Q: What does r2SCAN give for RhPd2Sn4 (space group R-3m)?
A: The volume is 21 Å3/atom.

Q: What does r2SCAN give for Ni4AuAl5 (space group P4/mmm)?
A: The volume is 13 Å3/atom.

In experiments on Cs2Mg2W3O12 (P213), the volume is 16.94 Å³/atom (296 K, diffraction).
Task: estimate the r2SCAN result for Cs2Mg2W3O12 (space group P213).
Answer: volume 17 Å3/atom

Q: What does PBEsol give for CdHg3Tl4Cl4 (space group I-42m)?
A: The volume is 28 Å3/atom.

Q: What does PBEsol give for ScIn2Ga2N5 (space group R3m)?
A: The volume is 14 Å3/atom.

Task: estimate the MACE-MPA-0 (machine-learned potential) result for TiPdIn (space group P-62m).
Answer: volume 18 Å3/atom

Task: estimate the r2SCAN result for Ti4Al3 (space group P6/mmm) (+1% strain applied along the [11-20] axis).
Answer: volume 16 Å3/atom

Task: estimate the r2SCAN+rVV10 result for Li4Ba3Bi4 (space group Immm).
Answer: volume 30 Å3/atom

Task: estimate the PET-OMat-S (machine-learned potential) result for Sn2Pb5Si (space group R3m).
Answer: volume 39 Å3/atom

Task: estimate the PET-OMat-S (machine-learned potential) result for SrAg2PbGe (space group Imm2).
Answer: volume 25 Å3/atom

Task: estimate the r2SCAN+U result for MgNiMnF6 (space group Pna21).
Answer: volume 12 Å3/atom

Task: estimate the r2SCAN result for LaRu2Zn2C (space group P4/mmm).
Answer: volume 16 Å3/atom

Task: estimate the HISS result for Mn2V3AlS8 (space group R-3m).
Answer: volume 19 Å3/atom

Task: estimate the r2SCAN+rVV10 result for ordered Mg0.2Zn0.8S (space group P3m1).
Answer: volume 20 Å3/atom

Task: estimate the WC result for YAgO3 (space group R-3c).
Answer: volume 12 Å3/atom

Q: What does r2SCAN give for Li2Ti3O6 (space group Fddd)?
A: The volume is 9 Å3/atom.

Task: estimate the r2SCAN result for Pt7InSb2 (space group I4/mmm).
Answer: volume 18 Å3/atom

Q: What does r2SCAN give for HfZr2N4 (space group Imma)?
A: The volume is 13 Å3/atom.

Task: estimate the r2SCAN+rVV10 result for Gd2O2BrCl (space group P4mm).
Answer: volume 18 Å3/atom

Task: estimate the r2SCAN+rVV10 result for C4H6N2O7SSr (space group P-1).
Answer: volume 11 Å3/atom

Task: estimate the PBEsol result for Y3PdZn3Si2 (space group P-62m).
Answer: volume 19 Å3/atom

Task: estimate the r2SCAN result for Pd3AuAs8 (space group R-3).
Answer: volume 19 Å3/atom

Experiment gives Zn (P63/mmc) a volume of 15.21 Å³/atom (diffraction).
Task: estimate the PBEsol result for hexagonal close-packed zinc (initial structure: hcp).
Answer: volume 14 Å3/atom

Q: What does r2SCANh give for Lu2MoO6 (space group P321)?
A: The volume is 13 Å3/atom.